Simulation summary

SrMgGa4 (P-6m2) was studied in DFT (PBEsol), where its cell volume per atom equals 20.6 Å³ per atom. VBr3 (C2/c) was studied in r2SCAN+U+rVV10, where its E(VB) − E(VB−1) in the spin channel of the valence-band maximum equals 0.00 eV. The (010) surface plane of Mg2SiO4 (Fddd) (film thickness 11.6 Å) was studied in HLE17, where its VBM depth below vacuum equals 8.93 eV. Within r2SCAN+rVV10, C8H8CdN4S2 (C2/c) is found to have a Pugh's ratio B/G of 2.83, a longitudinal sound velocity of 3.68 km s⁻¹, a transverse acoustic velocity of 1.80 km s⁻¹, an average speed of sound of 2.02 km s⁻¹, a Debye temperature θD of 265 K and a minimum lattice thermal conductivity of 0.78 W m-1 K-1. VNi2Al (P4/mmm) ((001) plane strained biaxially by +2%) was studied in vdW-DF-cx, where its lowest optical phonon frequency at Γ (imaginary shown as negative) equals 167.5 cm^-1. A neutral vacancy on the Rh sublattice (site 3 of 4) in Ru2Rh9Pt (P4/mmm) (supercell size: 48 atoms, reference: pure elements) was studied in PET-OMat-S (machine-learned potential), where its E_f equals 2.19 eV. monolayer MoS2 on TiTe2 was studied in r2SCAN+rVV10 with HSE06 band edges (remark: this method failed a lab check: a barrier's change between two contacts, against spectra), where its n-type SBH equals 0.812 eV and its p-type SBH equals 1.27 eV. Sr2Ir4GaSn3 (P-4m2) was studied in r2SCAN meta-GGA, where its average partial charge on strontium by Bader partitioning equals 1.43 e, its average partial charge on iridium by Bader partitioning equals -1.23 e, its average partial charge on gallium by Bader partitioning equals 0.47 e and its average partial charge on tin by Bader partitioning equals 0.53 e. A Zn antisite on the vanadium site in Zn4V2O9 (P21) (Wyckoff position 2a at (0.14, 0.17, 0.0), chemical potentials most favourable to the defect) was studied in r2SCAN with HSE06 band edges, where its defect formation energy of the 0 charge state for EF at the valence band edge equals 4.73 eV, its defect formation energy of the -2 charge state for EF at the valence band edge equals 7.57 eV and its defect formation energy of the -3 charge state for EF at the valence band edge equals 9.41 eV. YbSi2 (I41/amd) was studied in r2SCAN meta-GGA, where its electric field gradient (EFG) Vzz at silicon nuclei equals -2.23 ×10²¹ V/m² and its EFG asymmetry parameter η at the Si site equals 0.90. Within r2SCAN meta-GGA, Fe2Ni6Ge (C2/m) is found to have a Fe magnetic moment of 3.04 μB. Within r2SCAN+rVV10, MgNiFeSnSe4 (Pmmn) is found to have a theoretical E_gap of 0.00 eV. Within r2SCAN meta-GGA, Cs2KIn3F12 (R-3m) is found to have a K NQCC (absolute value) of 4.39 MHz, a max. NQR freq. (K) of 2.19 MHz, an electric field gradient (EFG) Vzz at indium nuclei of -13.0 ×10²¹ V/m², an EFG asymmetry parameter η at the In site of 0.20, an In NQCC (absolute value) of 243 MHz and a max. NQR freq. (In) of 40.4 MHz. Within r2SCAN meta-GGA, ZrRuRhSn (F-43m) is found to have a mean atomic spin moment of ruthenium including its induced spin density of 0.52 μB and a mean atomic spin moment of rhodium including its induced spin density of 0.48 μB. NiMnV4O12 (C2) was studied in HSE06 hybrid DFT, where its maximum absolute site-projected moment within Mn spheres equals 4.12 μB and its maximum absolute site-projected moment within Ni spheres equals 1.72 μB. Within vdW-DF2, KOs2O6 (Fd-3m) is found to have a net spin moment of 0.00 Bohr magnetons per atom. Within r2SCAN meta-GGA, Li2CaTa2O7 (Cmcm) is found to have an average electron effective mass of 0.56 mₑ. Within r2SCAN meta-GGA, Zr8Co2Pd (C2/m) is found to have a Pd NQCC (absolute value) of 95.9 MHz and a max. NQR freq. (Pd) of 27.5 MHz. Within r2SCAN+rVV10, Hg3TaW2S6 (Amm2) is found to have a shear modulus of 25 GPa and a Young's modulus (Y) of 64 GPa. NiFeO3 (R3) was studied in r2SCAN meta-GGA, where its mean-field ordering temperature equals 613 K, its Weiss constant θ equals -472 K, its width of the magnon spectrum equals 213 meV and its Aex equals 10 pJ/m. When C (diamond, Fd-3m) is measured, the defect level below the conduction band is 1.7 eV (for N, donor, deep level) and the defect level below the conduction band is 1.7 eV (for N, donor). A substitutional N dopant in diamond (C) was studied in HSE06 hybrid DFT, where its ε(+1/0) − Ev equals 3.44 eV, its donor ionization energy (+1/0) equals 1.87 eV, its acceptor ionization energy (0/-1) equals 4.59 eV and its Ec − ε(0/-1) equals 0.71 eV. CrIr5P (P4/mmm) was studied in r2SCAN meta-GGA, where its formation enthalpy equals -0.26 eV per atom. amorphous Ge29Si16Sb8S28.7Te18.3 was studied in a learned potential, where its specific mass equals 3.759 g/cm^3, its number density (ρN) equals 33.355 atoms/nm³ and its average coordination number equals 3.028. Sc4RhPt2 (R-3m) was studied in r2SCAN meta-GGA, where its hyperbolic spectral bandwidth Δ(ħω) equals 0.00 eV and its interband ε2 averaged over 800–2500 nm equals 30. Within HSE06 + SOC, mobile holes (h⁺) in Cs2PtH6 (Fm-3m) is found to have a maximum power factor divided by relaxation time at 300 K of 12 ×10¹⁰ W/(m K² s), a maximum power factor divided by relaxation time at 600 K of 17 ×10¹⁰ W/(m K² s) and a maximum power factor divided by relaxation time at 900 K of 18 ×10¹⁰ W/(m K² s). BiPtCr2O8 (Cmmm) was studied in r2SCAN+U, where its Pt magnetic moment equals -0.12 μB and its Cr magnetic moment equals 2.29 μB. Within r2SCAN meta-GGA, Sc2Cr4Si3C3 (C2/c) is found to have an elastic constant C44 of 87.9 GPa, an elastic constant C55 of 90.6 GPa, an elastic constant C66 of 124 GPa, an elastic constant C15 of -0.7 GPa, an elastic constant C25 of -0.6 GPa and an elastic constant C35 of -4.7 GPa. Within CAM-B3LYP, Ag2ZnGeSSe3 (Cm) is found to have a theoretical E_gap of 3.48 eV. MgPd2In3 (Cmcm) was studied in r2SCAN meta-GGA, where its worst-axis ρ0λ equals 61.7 ×10⁻¹⁶ Ω m². A Te antisite on the Se site in Mg2TeSe (Cm) (2a position with (x, y, z) = (0.93, 0, 0.29)) was studied in r2SCAN+rVV10 with HSE06 band edges, where its ε(+1/0) − Ev equals 0.01 eV and its donor ionization energy (+1/0) equals 3.00 eV. In experiments on Sr2InSbO6 (P21/c), the optical gap is 4.0 eV (roughly, leaving aside a weak absorption at lower energies, at room temperature, by diffuse reflectance, on a powder). Within HSE06 hybrid DFT, double perovskite Sr2InSbO6 is found to have a theoretical E_gap of 3.56 eV. AgPb2Zn2V3O12 (I41/acd) was studied in r2SCAN+U, where its theoretical E_gap equals 2.63 eV.